We ran r2SCAN+rVV10 on Nb4Rh4Ga2BiSb in I-4 and found that its formation energy from the elements is -0.5 eV/atom. When Sr2LaPaBi4 intermetallic in P2/m is calculated with r2SCAN+rVV10 shifted to the HSE06 gap, the calculated onset energy in excess of the band gap E_g is 0.11 eV, the absorption threshold for vertical transitions at α = 10 μm⁻¹ is 1.05 eV, the coefficient of direct absorption for 589 nm light is 42 per μm and the limiting efficiency of a 0.5-micrometre-thick solar cell based on the direct absorption spectrum is 11.8 %. We ran r2SCAN+SOC on tantalum titanium molybdenum phosphide (TaTiMo2P4) in Amm2 and found that its formation energy from the elements is -0.9 eV/atom. We ran HSE06 + SOC on p-type transport in aluminum rhodium oxide (AlRhO3) in P63/mmc (remark: The holes are so heavy that they may hop rather than move in bands, which the calculation assumes) and found that its maximum S²σ/τ at 300 K is 29 ×10¹⁰ W/(m K² s), its maximum S²σ/τ at 600 K is 31 ×10¹⁰ W/(m K² s) and its maximum S²σ/τ at 900 K is 28 ×10¹⁰ W/(m K² s). When tantalum arsenide (Ta3As) in C2/c is calculated with r2SCAN, the number of electrons in occupied 5d states per Ta atom is 4.1, the normalized first moment of the occupied Ta 5d projected density of states about E_F is -2.48 eV, the number of electrons in occupied 4s states per As atom is 1.4, the normalized first moment of the occupied As 4s projected density of states about E_F is -13.10 eV, the number of electrons in occupied 4p states per As atom is 3.6 and the normalized first moment of the occupied As 4p projected density of states about E_F is -5.42 eV. When Sc4Al3Sn intermetallic in Pmm2 is calculated with r2SCAN, the intensity reflection coefficient at 450 nm is 42 %, the intensity reflection coefficient at 550 nm is 47 %, the intensity reflection coefficient at 633 nm is 48 % and the intensity reflection coefficient at 650 nm is 48 %. We ran r2SCAN on CdZnPBr in I212121 and found that its net magnetization is 0.0 μB/atom. When SiO2 in P6322 (+2.4% strain applied along the [0001] axis) is calculated with SCAN+rVV10, the V/N is 16 Å^3/atom. As measured, unstrained SiO2 (P3121) has a volume of 12.56 Å³/atom (diffraction). When a native Te interstitial (Te_{i}) in ordered ZnTe0.25Se0.75 in P-43m is calculated with HSE06, the emission FWHM at 300 K for electron capture in charge state +1 is 0.29 eV. When VHSeS in R3m is calculated with r2SCAN+rVV10, the vanadium electric field gradient (V_zz) is -1.75 ×10²¹ V/m², the V-site field-gradient asymmetry parameter is 0.00, the magnitude of C_Q(V) is 2.20 MHz, the highest pure quadrupole resonance frequency of vanadium is 0.471 MHz, the hydrogen electric field gradient (V_zz) is -0.75 ×10²¹ V/m² and the H-site field-gradient asymmetry parameter is 0.00. When vanadium sulfide (VS2) in R-3m (lattice fixed to that of NbS2) is calculated with PBEsol+DMFT, the largest paramagnetic-state d-shell local moment at long times is 0.639 μ_B, the maximum short-time (τ = 0) d-shell moment is 1.862 μ_B and the quasiparticle mass renormalization is 1.595. When In substituting for Al in Zn3Al in I4/mmm (1 in 8) is calculated with r2SCAN+D3(BJ), the N(E) within ~0.4 eV of E_F is 0.302 states/eV per atom.